Computed values

Formula; Space group; Case; expt.; Theory; Volume per atom [A^3/atom]
Ti3SnO8; P2, monoclinic; -; -; r²SCANh; 10.5
Ba2NbO(PO4)2F; P21; -; -; r2SCAN; 15.4
Li4SrP2; R-3m; -; -; r2SCAN; 17.7
indium(III) oxide; C2/m, monoclinic; -; In2O3 (R-3c): volume 12.61 Å³/atom (diffraction); r2SCAN; 13.2
Ba2MgBr6; P2_1/c, monoclinic; -; -; r²SCAN+rVV10; 32.0
AuInSn; Ima2, orthorhombic; -; -; optPBE-vdW; 24.4
pyroxene-type BiGaO3; -; -2.4% uniaxial strain along [001]; -; r²SCAN+D4; 13.6
indium(III) arsenide; P6_3/mmc, hexagonal; -; InAs (F-43m): volume 27.79 Å³/atom (diffraction); BLYP; 26.6
GdTm(PO4)2; I-4m2, tetragonal; -; -; r2SCAN; 11.9
ZrTi3N4; Cmmm, orthorhombic; -; -; r2SCAN; 10.2
C10H12ClNO3S; P-1, triclinic; -; -; r²SCAN+rVV10; 10.0
LiZn3; P6_3/mmc, hexagonal; -; -; r²SCAN+SOC; 13.8
Bi3GaSe6; R3m; -; -; LDA; 25.3
CuInGa2; Cmcm, orthorhombic; -; -; r2SCAN; 17.5
Bi2TeS2; R-3m, rhombohedral; -; -; r²SCAN+rVV10; 28.9
Cu2ZnTiS4; I-42m, tetragonal; -; -; HSE06; 19.2